Q: What does SCAN+rVV10 give for tetragonal Hg1 La1 O1 Sb1 (P4/nmm, tetragonal) (on the lattice of LaHgAsO)?
A: The calculated band gap is 0.00 eV.

Q: What does LDA give for tetragonal iridium dioxide (P4_2/mnm, tetragonal) (-2% uniaxial strain along [110])?
A: The density of states within about 0.2 eV of the Fermi level is 0.458 states/eV per atom, the energy relative to the unstrained cell is 7.007 meV/atom and the uniaxial stress, positive in tension is -10.65 GPa.

Task: estimate the r2SCAN+rVV10 result for K2Mg3SiAs4 (C222).
Answer: band centre from the valence band top (filled shells, As 4p) -1.97 eV

Q: What does r2SCAN give for orthorhombic Ga1 In1 N2 (Pmc2_1, orthorhombic)?
A: The strongest Raman line is 600 cm-1, the strongest Raman line percent of area is 15, the strongest Raman line efficiency is 180 ×10⁻⁹ per cm per sr, the total Raman efficiency is 1200 ×10⁻⁹ per cm per sr and the mean electronic permittivity is 6.72.

Q: What does PBEsol0 give for spinel nickel germanate?
A: The largest spin moment on one atom is 1.724 μB.
Experimentally, it has an ordered moment of 2.2 μB (spinel, for Ni, neutron diffraction).

Q: What does HSE06 give for W5MoAl2 (P-4m2)?
A: The density of states within about 0.2 eV of the Fermi level is 0.343 states/eV per atom.

Task: estimate the PBEsol result for Zr2MoSi2 (P4/mbm).
Answer: formation energy -0.87 eV/atom

Task: estimate the r2SCAN result for monoclinic C2S (C2/c, monoclinic).
Answer: energy above hull 52 meV/atom, cohesive energy 6.16 eV/atom and density 3.03 g/cm³
When Ca2SiO4 (monoclinic (belite), P21/c) is measured, the density is 3.28 g/cm³.

Task: estimate the r2SCAN+rVV10 result for triclinic CuC4N10H10Cl2 (P-1, triclinic).
Answer: electrons per atom (filled shells, H 1s) 0.6, band centre from the valence band top (filled shells, H 1s) -6.34 eV, electrons per atom (filled shells, Cl 3p) 5.6 and band centre from the valence band top (filled shells, Cl 3p) -1.63 eV

Q: What does r2SCAN give for orthorhombic Au3 Ge1 In2 (Cmc2_1, orthorhombic)?
A: The field gradient Vzz (In) is -4.39 ×10²¹ V/m², the field gradient's asymmetry (In) is 0.41, the quadrupole coupling size (In) is 82.0 MHz, the highest NQR line (In) is 13.5 MHz, the field gradient Vzz (Ge) is 4.76 ×10²¹ V/m² and the field gradient's asymmetry (Ge) is 0.70.

Q: What does r2SCAN+rVV10 give for monoclinic palladium(II) nitrate (P2_1/c, monoclinic)?
A: The field gradient Vzz (N) is 1.56 ×10²¹ V/m², the field gradient's asymmetry (N) is 0.96, the quadrupole coupling size (N) is 0.773 MHz and the highest NQR line (N) is 0.765 MHz.

Q: What does r2SCAN+U+rVV10 give for C14H18Co2N2O14 (P-1)?
A: The mean Bader charge (N) is -1.32 e, the mean Bader charge (H) is 0.46 e, the mean Bader charge (Co) is 1.44 e, the mean Bader charge (C) is 0.65 e and the mean Bader charge (O) is -1.26 e.

Q: What does LDA give for tetragonal Be1 Mg1 Se2 (P-4m2, tetragonal)?
A: The static dielectric constant is 8.0.

Task: estimate the r2SCAN+U+rVV10 result for cubic Cl6 Cs2 Ge1 Mn1 (Fm-3m, cubic).
Answer: mean Bader basin volume (Cs) 35.8 Å³, mean Bader basin volume (Mn) 11.2 Å³, mean Bader basin volume (Ge) 15.7 Å³ and mean Bader basin volume (Cl) 29.6 Å³

Task: estimate the r2SCAN result for EuTa2S6 (P-1).
Answer: formation energy -1.35 eV/atom

Q: What does r2SCAN+SOC give for p-type transport in tetragonal Ba2 Ca2 P2 Se1 (I4/mmm, tetragonal) (remark: The undoped crystal's own electrons and holes change the coefficient by 10 μV/K or more up to 10¹⁸ per cm³ at 600 K and up to 10¹⁹ at 900 K, and the second set's often at heavier doping and lower temperature too. Those values, of which some even have their sign reversed, hang on the gap, and on giving electrons and holes the same relaxation time. r2SCAN usually makes a gap too narrow. HSE06 gives these bands a gap of 1.00 eV)?
A: The highest power factor over relaxation time (300 K) is 8.8 ×10¹⁰ W/(m K² s), the highest power factor over relaxation time (600 K) is 16 ×10¹⁰ W/(m K² s) and the highest power factor over relaxation time (900 K) is 23 ×10¹⁰ W/(m K² s).

Q: What does r2SCAN give for a neutral In vacancy in Tm2Pd2In (P4/mbm) (In-rich) (remark: ends as Pd on In's site beside a vacancy of Pd)?
A: The formation energy is 2.06 eV.

Q: What does HSE06 give for Al on Si's site next to N on O's site in alpha-quartz SiO2 (P3221)?
A: The net spin moment (charge +1) is 1 μB, the net spin moment (charge 0) is 2 μB, the net spin moment (charge -1) is 1 μB and the net spin moment (charge -2) is 0 μB.

Task: estimate the r2SCAN result for B2 NdMg.
Answer: volume 29.5 Å³/atom
In experiments on NdMg (Pm-3m), the volume is 28.76 Å³/atom (diffraction).

Q: What does r2SCAN give for LaPtGa2Ge (I4mm)?
A: The mean Bader charge (La) is 1.56 e, the mean Bader charge (Pt) is -1.49 e, the mean Bader charge (Ga) is 0.28 e and the mean Bader charge (Ge) is -0.62 e.

Task: estimate the r2SCAN+rVV10 with HSE06 band edges result for F-43m BP(111)A on 4H SiC(0001)B, fit 2.
Answer: valence offset (film less substrate) 2.08 eV and conduction offset (film less substrate) 0.885 eV

Task: estimate the HSE06 result for sulfur on the nitrogen site in monoclinic C18H18Br2N2 (P2_1/c, monoclinic).
Answer: transition level above valence band (+1/0) 1.41 eV, transition level below conduction band (+1/0) 2.74 eV, transition level above valence band (0/-1) 4.11 eV and transition level below conduction band (0/-1) 0.05 eV

Q: What does r2SCAN give for rhombohedral Ir1 Mg2 Ni3 (R-3m, rhombohedral)?
A: The site moments (Ni) is 0.16 μB and the site moments (Ir) is 0.06 μB.

Task: estimate the rVV10 result for monoclinic As1 Mn1 S4 (C2/m, monoclinic).
Answer: lowest optical phonon at the zone centre (negative if imaginary) 115.4 cm⁻¹